DFT results

Calculations on SnTe in Pnma (temperature: 300) with Boltzmann equation in r2SCAN+rVV10 yield a lattice thermal conductivity (κxx + κyy + κzz)/3 at room temperature (r2SCAN, BTE) of 1.38 W/mK, a r2SCAN BTE phonon thermal conductivity κph in the direction of poorest heat conduction at room temperature of 0.68 W/mK, an average phonon broadening relative to mode frequency at room temperature from the BTE with the r2SCAN functional of 1.90 % and a wave-like tunneling fraction of the lattice thermal conductivity at room temperature from the Boltzmann transport equation with r2SCAN of 4.00 %. In experiments on SnTe (Fm-3m), the thermal conductivity is 9.1 W/(m K) (300 K).
Calculations on Lu2Si2O7 in P21/c (temperature: 300) with Boltzmann equation in r2SCAN yield a lattice thermal conductivity (κxx + κyy + κzz)/3 at room temperature (r2SCAN, BTE) of 6.62 W/mK, a lowest directional κL at room temperature (r2SCAN) of 6.00 W/mK, a κph anisotropy ratio (max/min, 300 K, r2SCAN-BTE) of 1.28, an average phonon broadening relative to mode frequency at room temperature from the BTE with the r2SCAN functional of 1.67 % and a wave-like tunneling fraction of the lattice thermal conductivity at room temperature from the Boltzmann transport equation with r2SCAN of 4.07 %. Experimentally, Lu2Si2O7 (C2/m) has a thermal conductivity of 8.7 W/(m K) (polycrystal, 295 K, steady-state thermoreflectance).
With Boltzmann equation in r2SCAN+rVV10, we obtain for wurtzite ZnS in P6_3mc, hexagonal (temperature: 300) a lattice thermal conductivity (κxx + κyy + κzz)/3 at room temperature (r2SCAN, BTE) of 38.55 W/mK, a κ_lat along the lowest-conductivity axis (T = 300 K, r2SCAN+rVV10) of 38.2 W/mK, a κph anisotropy ratio (max/min, 300 K, r2SCAN-BTE) of 1.03, an average phonon broadening relative to mode frequency at room temperature from the BTE with the r2SCAN functional of 1.64 % and a wave-like tunneling fraction of the lattice thermal conductivity at room temperature from the Boltzmann transport equation with r2SCAN of 0.18 %. Experiment gives ZnS (sphalerite, F-43m) a thermal conductivity of 26.6 W/(m K).
Calculations on ordered Sn0.75Ge0.25Te in R3m, rhombohedral (temperature: 300) with Boltzmann equation in r2SCAN yield a lattice thermal conductivity (κxx + κyy + κzz)/3 at room temperature (r2SCAN, BTE) of 1.03 W/mK, a r2SCAN BTE phonon thermal conductivity κph in the direction of poorest heat conduction at room temperature of 0.77 W/mK, a κph anisotropy ratio (max/min, 300 K, r2SCAN-BTE) of 1.50, an average phonon broadening relative to mode frequency at room temperature from the BTE with the r2SCAN functional of 4.72 % and a wave-like tunneling fraction of the lattice thermal conductivity at room temperature from the Boltzmann transport equation with r2SCAN of 24.04 %.